First-principles data

C1b MnAuSb
functional: r2SCAN
modulus of rigidity: 23 GPa
modulus of elasticity: 63 GPa

AlGaAs2 (P3m1), (4,4) superlattice
functional: PW91
mean atomic volume: 24 Å3/atom

ReRhPt (Pnma)
functional: LDA
mean atomic volume: 14 Å3/atom

MoAl2 (P6/mmm)
functional: r2SCAN+SOC
remark: without LO-TO splitting
top zone-centre optical mode: 426 cm-1

SiSn (P-6m2), -2.4% biaxial strain in the (0001) plane
functional: PBEsol
calculated band gap E_g: 0.0 eV

NaMn3O6 (Cmmm)
functional: r2SCAN
ρ: 4.71 g/cm3
cohesion energy: 4.72 eV/atom

CuMg3O4 (C2/m)
functional: r2SCAN
calculated band gap E_g: 1.2 eV

ScGaAlN3 (I4mm), sheared by +4.5% between the [110] and [001] axes
functional: SCAN
remark: doubtful
conduction-band effective mass: 0.31 m₀

PtSSe, 2D sheet, bilayer, parallel stacking, S over Se
functional: PBE+D3(BJ)
interlayer binding energy E_b of the two sheets: 0.285 J m-2

RhBr3 (C2/m)
functional: r2SCAN+rVV10
formation energy: -0.6 eV/atom
experiment: formation enthalpy -209.3 kJ/mol (298 K)

Mg2ZnO3 (P-3m1), -3.6% axial strain in the [0001] direction
functional: LDA (VWN)
calculated band gap E_g: 3.1 eV

LaAcTi2O6 (R32), double counting: following, kelvin: 600
functional: PBEsol+DMFT at 600 K
proportion of states on the magnetic ions at the poorer edge of the DMFT band gap, defined as 0 if the gap is absent or set by a broad band: 0.0 %

ZrW3N4 (Pm-3m), in the ZrTi3N4 lattice
functional: PW91
remark: doubtful
electronic DOS in a window of about ±0.2 eV centered on the Fermi energy: 0.548 states/eV per atom

antifluorite Na2Se (Fm-3m)
functional: MACE-MPA-0 (machine-learned potential)
mean atomic volume: 27 Å3/atom
experiment: volume 26.31 Å³/atom (diffraction)

ZrPt (Cmcm)
functional: PBE
net spin moment: 0.0 μB/atom

TlNO2 (C2/c)
functional: r2SCAN
mean atomic volume: 21 Å3/atom

KInSe2 (I4/mcm)
functional: PBEsol
total (electronic + ionic) dielectric constant: 10

ScNbSnB2 (P3m1)
functional: PBEsol, harmonic
lowest Γ-point optical phonon frequency (PBEsol, negative if imaginary): 90 cm-1
highest Γ-point phonon frequency without LO-TO splitting (PBEsol): 696 cm-1
PBEsol-calculated frequency of the lowest-lying cell-doubling phonon (negative for an unstable mode): 62 cm-1
PBEsol frequency of the most unstable phonon mode (negative, or 0 if no mode is unstable): 0 cm-1
maximum phonon frequency (PBEsol): 749 cm-1
centroid of the PBEsol phonon density of states: 357 cm-1

AcOCl (P4/nmm)
functional: HSE06
calculated E_g^dir: 5.82 eV

LiBaAs (P-6m2), P = 1.5 GPa
functional: r2SCAN
mean atomic volume: 26 Å3/atom

Sr2AlVO6 (Fm-3m)
functional: r2SCAN
remark: without LO-TO splitting
top zone-centre optical mode: 813 cm-1

NaSbO3 (C2/m)
functional: optB86b-vdW
ρ: 4.62 g/cm3
experiment: NaSbO3 (R-3): density 4.8 g/cm³ (powder, commercial grade, about 95% pure)

BiO2 (C2/c)
functional: HSE06+D3
calculated E_g^dir: 2.63 eV
ρ: 9.78 g/cm3
decomposition energy (negative if stable): 8 meV/atom
experiment: optical gap 2.0 eV (monoclinic, powder, UV-Vis diffuse reflectance)

Tl2Te3 (C2/c)
functional: DD-r2SCANH with spin-orbit coupling
calculated band gap E_g: 0.7 eV
experiment: band gap 0.7 eV (single crystal, conductivity and Hall effect)

1T-HfSe2 (P-3m1), sheet, 4 layers
functional: MACE-MPA-0+D3(BJ) (machine-learned potential)
cleavage energy: 0.5 J m-2

La2LuScO6 (R3)
functional: r2SCAN
ρ: 6.95 g/cm3
decomposition energy (negative if stable): 32 meV/atom
cohesion energy: 7.10 eV/atom

Cs2Zn3SiP4 (C222)
functional: r2SCAN
net spin moment: 0.0 μB/atom

BiInTe2 (R-3m), temperature: 300
functional: PET-OMAD, anharmonic (SCPH) (on a structure that the potential relaxed and DFT didn't)
lowest static phonon frequency in the supercell at 300 K (SCPH, machine-learned potential): 20 cm-1
SCPH static frequency of the lowest cell-doubling phonon at 300 K with an MLIP: 30 cm-1
static SCPH frequency of the lowest zone-center optical mode (when polar) at 300 K using an MLIP: 58 cm-1
σ^A(300 K) from SCPH using an ML potential: 0.33
vibrational free energy F_vib at T = 300 K (SCPH, ML potential): -84.8 meV/atom
lowest temperature of dynamical stability from SCPH with an MLIP: 0.0 K

LiNiCl3 (Fddd)
functional: r2SCAN+U
formation energy: -1.4 eV/atom

Ti2TaC2N (P-3m1)
functional: PBEsol
mean atomic volume: 10 Å3/atom

RbTi(CO3)2 (P-4n2)
functional: r2SCAN+rVV10
mean atomic volume: 14 Å3/atom

Y2GaH2 (P-3m1)
functional: r2SCAN
net spin moment: 0.0 μB/atom